With r2SCAN, we obtain for Ni7Al12 (space group P-1, triclinic) an energy above hull (E_hull) of 54 meV/atom, a cohesive energy of 4.52 eV per atom, a density of states at the Fermi level of 0.25 per eV per atom, a γ_band of 11.0 mJ/(mol K²) and a crystallographic density Dx of 4.92 g/cm^3. With PBEsol+DMFT, we obtain for a (10-10) slab of Y2Co3Ge (space group P6_3/mmc, hexagonal) (4.5 Å thin film) a γel of 63.42 mJ/(mol K²). Calculations on WCo2Ni (space group I-4m2, tetragonal) with PBEsol+DMFT yield a γel of 17.716 mJ/(mol K²). Calculations on L21 Co2ZrAl with r2SCAN yield a CV at 50 K of 13.2 J/(mol K), a CV at 100 K of 48.4 J/(mol K), a CV at 200 K of 80.8 J/(mol K), a CV at 298 K of 90.4 J/(mol K), a CV at 600 K of 97.2 J/(mol K) and a CV at 1000 K of 98.8 J/(mol K). With r2SCAN, we obtain for La2Cu3Zn5 (space group Ibam) an energy above hull (E_hull) of 46 meV/atom, a cohesive energy of 2.97 eV per atom, a density of states at the Fermi level of 0.51 per eV per atom, a γ_band of 12.0 mJ/(mol K²) and a crystallographic density Dx of 7.25 g/cm^3. Calculations on BaCaN4 (space group C2, monoclinic) with r2SCAN yield a vibrational entropy S_vib at T = 50 K of 12.6 J/(mol K), a vibrational entropy S_vib at T = 100 K of 43.2 J/(mol K), a vibrational entropy S_vib at T = 200 K of 103.2 J/(mol K), a vibrational entropy S_vib at T = 298 K of 148.2 J/(mol K), a vibrational entropy S_vib at T = 600 K of 238.2 J/(mol K) and a vibrational entropy S_vib at T = 1000 K of 309.6 J/(mol K). With PBEsol+DMFT, we obtain for PtTaNbTe6 (space group Cm) a γel of 5.121 mJ/(mol K²). Calculations on NiAs-type TiSb (space group P63/mmc) with r²SCAN+rVV10, quasi-harmonic to first order, at constant pressure, with the electrons' part, if any yield a r2SCAN isobaric heat capacity at 300 K of 48.4 J/(mol K). Calculations on Zn4B6O13 (space group I-43m, cubic) with r2SCAN yield a CV at 50 K of 30 J/(mol K), a CV at 100 K of 101 J/(mol K), a CV at 200 K of 223 J/(mol K), a CV at 298 K of 317 J/(mol K), a CV at 600 K of 474 J/(mol K) and a CV at 1000 K of 531 J/(mol K). Calculations on CaPt7Sb2P2 (space group I4/mmm, tetragonal) with r2SCAN yield an energy above hull (E_hull) of 65 meV/atom, a cohesive energy of 5.10 eV per atom, a density of states at the Fermi level of 0.45 per eV per atom, a γ_band of 12.7 mJ/(mol K²), a crystallographic density Dx of 12.53 g/cm^3 and a formation energy E_f calculated with spin–orbit coupling (SOC) of -0.583 eV per atom. With PBEsol+DMFT, we obtain for Nb2AlN (space group R-3m, rhombohedral) a γel of 6.820 mJ/(mol K²). Calculations on Ni7PdSi8 (space group P-1, triclinic) with r2SCAN yield a vibrational entropy S_vib at T = 50 K of 16 J/(mol K), a vibrational entropy S_vib at T = 100 K of 83 J/(mol K), a vibrational entropy S_vib at T = 200 K of 246 J/(mol K), a vibrational entropy S_vib at T = 298 K of 378 J/(mol K), a vibrational entropy S_vib at T = 600 K of 637 J/(mol K) and a vibrational entropy S_vib at T = 1000 K of 837 J/(mol K). Calculations on vanadium monoselenide (VSe) (space group P-6m2, hexagonal) with PET-OMAD-S (machine-learned potential) yield a S(298.15 K) of 52.20 J/(mol K). Calculations on YMg14Si (space group Amm2, orthorhombic) with r2SCAN yield an energy above hull (E_hull) of 110 meV/atom, a cohesive energy of 2.06 eV per atom, a density of states at the Fermi level of 0.39 per eV per atom, a γ_band of 14.9 mJ/(mol K²) and a crystallographic density Dx of 2.11 g/cm^3. Calculations on K2ZrF6 (space group C2/c) with r2SCAN yield a vibrational entropy S_vib at T = 50 K of 20.7 J/(mol K), a vibrational entropy S_vib at T = 100 K of 70.2 J/(mol K), a vibrational entropy S_vib at T = 200 K of 165.6 J/(mol K), a vibrational entropy S_vib at T = 298 K of 238.5 J/(mol K), a vibrational entropy S_vib at T = 600 K of 383.4 J/(mol K) and a vibrational entropy S_vib at T = 1000 K of 495.0 J/(mol K). With r2SCAN, we obtain for BiIn2TeO8 (space group Cmmm, orthorhombic) an energy above hull (E_hull) of 73 meV/atom, a cohesive energy of 4.06 eV per atom, a density of states at the Fermi level of 0.11 per eV per atom, a γ_band of 3.1 mJ/(mol K²), a crystallographic density Dx of 7.33 g/cm^3 and a formation energy E_f calculated with spin–orbit coupling (SOC) of -1.340 eV per atom. Calculations on Ca2Rh2Zn (space group C2/c) with r2SCAN yield an energy above hull (E_hull) of 26 meV/atom, a cohesive energy of 3.77 eV per atom, a density of states at the Fermi level of 0.49 per eV per atom, a γ_band of 5.80 mJ/(mol K²) and a crystallographic density Dx of 5.74 g/cm^3. Calculations on MgScTi2N (space group P4/mmm, tetragonal) with PBEsol+DMFT yield a γel of 8.915 mJ/(mol K²). Calculations on Pd3Ni5 (space group Cmmm, orthorhombic) with PBEsol+DMFT yield a γel of 170.88 mJ/(mol K²). Calculations on Ca5In2 (space group Ibam, orthorhombic) with r2SCAN yield an energy above hull (E_hull) of 12 meV/atom, a cohesive energy of 2.59 eV per atom, a density of states at the Fermi level of 0.28 per eV per atom, a γ_band of 4.55 mJ/(mol K²) and a crystallographic density Dx of 3.07 g/cm^3. With r2SCAN, we obtain for CaIrSi3 (space group I4mm) a superconducting energy gap of 0.55 meV, a relative width of the superconducting gap distribution of 44 %, a London penetration length of 56 nm, a SC coherence length (ξ) of 140 nm, a renormalized Sommerfeld coefficient γ0(1 + λep) of 7.0 mJ/(K² mol of formula units) and a N(EF) for both spins of 0.37 per eV per atom. As measured, it has a Sommerfeld coefficient of 6.6 mJ/(mol K²) (from 0.35 to 5 K, by heat capacity, on single crystals). With r²SCAN+rVV10, we obtain for Cs2Lu2Sb2S (space group I4/mmm, tetragonal) an energy above hull (E_hull) of 9 meV/atom, a cohesive energy of 4.06 eV per atom, a density of states at the Fermi level of 0.22 per eV per atom, a γ_band of 3.64 mJ/(mol K²), a crystallographic density Dx of 5.91 g/cm^3 and a formation energy E_f calculated with spin–orbit coupling (SOC) of -1.289 eV per atom. With r2SCAN, we obtain for Ga2Sn (space group P6_3/mmc, hexagonal) an energy above hull (E_hull) of 212 meV/atom, a cohesive energy of 2.77 eV per atom, a density of states at the Fermi level of 0.41 per eV per atom, a γ_band of 2.85 mJ/(mol K²), a crystallographic density Dx of 6.78 g/cm^3 and a formation energy E_f calculated with spin–orbit coupling (SOC) of 0.215 eV per atom. With r2SCAN, we obtain for Ti5Mn4Pt (space group P4/mmm, tetragonal) a cohesive energy of 4.53 eV per atom, a density of states at the Fermi level of 0.48 per eV per atom, a γ_band of 11.4 mJ/(mol K²), a crystallographic density Dx of 7.82 g/cm^3 and a formation energy E_f calculated with spin–orbit coupling (SOC) of -0.325 eV per atom. With PBEsol, we obtain for Ti2C (space group Fd-3m) a lowest optical-branch frequency at the BZ center (negative for an imaginary mode) of 217.7 cm^-1, a direction-averaged CLTE at 300 K of 4.500 10⁻⁶/K, a Grüneisen γ(300 K) of 0.833, an isobaric heat capacity at 300 K of 57.00 J/(mol K) and a S(298.15 K) of 50.76 J/(mol K). With r2SCAN, we obtain for Ni3Sn2(s) a relative formation volume of -14.3 %, a formation energy of -128.0 kJ/mol and a reaction energy for formation from competing phases of -18.5 kJ/mol. Calculations on Cu2Al3 (space group P-3m1) with r2SCAN yield a S(298.15 K) of 137.10 J/(mol K). With PBEsol+DMFT, we obtain for TiPtAl2 (space group P4/mmm, tetragonal) a γel of 3.464 mJ/(mol K²). Calculations on CoPtSi4 (space group R-3m, rhombohedral) with PBEsol+DMFT yield a γel of 2.658 mJ/(mol K²). With r2SCAN, we obtain for Chevrel-phase SrMo6S8 a CV at 50 K of 69 J/(mol K), a CV at 100 K of 176 J/(mol K), a CV at 200 K of 294 J/(mol K), a CV at 298 K of 333 J/(mol K), a CV at 600 K of 363 J/(mol K) and a CV at 1000 K of 370 J/(mol K). With PBEsol+DMFT, we obtain for K2MgCoH6 (space group P-3m1, trigonal) a γel of 9.09 mJ/(mol K²). With r2SCAN, we obtain for La4N2S3 (space group Pnnm, orthorhombic) a vibrational entropy S_vib at T = 50 K of 27.9 J/(mol K), a vibrational entropy S_vib at T = 100 K of 89.1 J/(mol K), a vibrational entropy S_vib at T = 200 K of 196.2 J/(mol K), a vibrational entropy S_vib at T = 298 K of 273.6 J/(mol K), a vibrational entropy S_vib at T = 600 K of 421.2 J/(mol K) and a vibrational entropy S_vib at T = 1000 K of 533.7 J/(mol K).